Calculated properties

With r²SCAN, we obtain for scheelite-type barium tungstate a volume per atom of 16.8 A^3/atom.

With RPBE, we obtain for monoclinic B3 Cd4 O10 Y1 (Cm) a volume per atom of 12.8 A^3/atom. Measurements on B3 Cd4 O10 Y1 (Cm) find a volume of 11.94 Å³/atom (293 K, diffraction).

Calculations on tetragonal Mg7 Sn1 (I4/mmm) with MACE-MPA-0 (machine-learned potential) yield a volume per atom of 23.0 A^3/atom.

Calculations on monoclinic Cd2 Hg3 Te6 Zn1 (Cm) (at 4 GPa) with HSE06 yield a volume per atom of 31.6 A^3/atom.

With r²SCAN, we obtain for MgZrCu (P-62m) a volume per atom of 18.1 A^3/atom.

Calculations on CrFeAs4 (P2/m) with r²SCAN yield a volume per atom of 16.4 A^3/atom.

Calculations on rhombohedral C1 In1 Sc2 (R3̄m) with r²SCAN yield a volume per atom of 18.5 A^3/atom.

With TM, we obtain for rhombohedral Al1 Mo3 Pt1 Ti3 (R3) a volume per atom of 15.5 A^3/atom.

With r²SCAN, we obtain for orthorhombic Al1 Fe2 Mn1 (Amm2) a volume per atom of 12.6 A^3/atom.

With r²SCAN, we obtain for Ti2O(PO4)2·2H2O (P-1) a volume per atom of 11.1 A^3/atom. When it is measured, the volume is 10.96 Å³/atom (diffraction).

With r²SCAN, we obtain for orthorhombic Ag3 Br1 I2 (Imm2) a volume per atom of 33.7 A^3/atom.

With r²SCAN, we obtain for orthorhombic Al1 Nb1 Ti1 (Pnma) a volume per atom of 16.9 A^3/atom.

With N12, we obtain for chalcopyrite CdSnAs2 (I-42d) a volume per atom of 28.0 A^3/atom.

Calculations on trigonal As1 Br2 Mo1 P1 W1 (P3m1) (1:1 superlattice) with rev-vdW-DF2 yield a volume per atom of 19.8 A^3/atom.

Calculations on hexagonal Al1 Ga1 P1 Zr6 (P6̄) with HSEsol yield a volume per atom of 19.7 A^3/atom.

Calculations on monoclinic C6 N6 O3 (P2₁) with r2SCAN+D4 yield a volume per atom of 12.9 A^3/atom.